First-principles data

crystal	space group	method	result	observed
orthorhombic GaTeI	#58	r2SCAN+rVV10	volume 34.7 Å^3/atom	-
NaTlSe	P4/nmm	r2SCAN	lightest principal electron mass 0.26 m₀; maximum directional electron effective mass 0.28 m₀; conduction-band density of states effective mass 0.68 m₀; interband spacing to the next-higher band at the electron band edge 0.72 eV; smallest splitting between the lowest and next conduction bands near the conduction band minimum 0.27 eV; minimum eigenvalue of the hole effective-mass tensor 0.69 m₀	-
antifluorite Rb2Te	Fm-3m	PBEsol	unit cell dimension a 8.438 Å; density ρ 3.301 g/cm3; avg. NN distance rNN 3.654 Å; average distance between Te and its 8 nearest neighbours 3.654 Å	a = 8.49 Å (powder); Rb2Te (phase not stated): density = 3.62 g/cm³ (pycnometric)
tetragonal LiGe	#123	r2SCAN, harmonic	lowest zone-center optical phonon frequency from r2SCAN (imaginary modes shown as negative) 240 1/cm; max. phonon frequency at q = 0 (r2SCAN, without NAC) 357 1/cm; min. cell-doubling phonon freq. (r2SCAN, imaginary as negative) 75 1/cm; frequency of the leading phonon instability in r²SCAN (negative, 0 if no mode is unstable) 0 1/cm; highest r2SCAN phonon frequency 397 1/cm; mode-averaged phonon frequency ω_avg from the r2SCAN meta-GGA 212 1/cm	-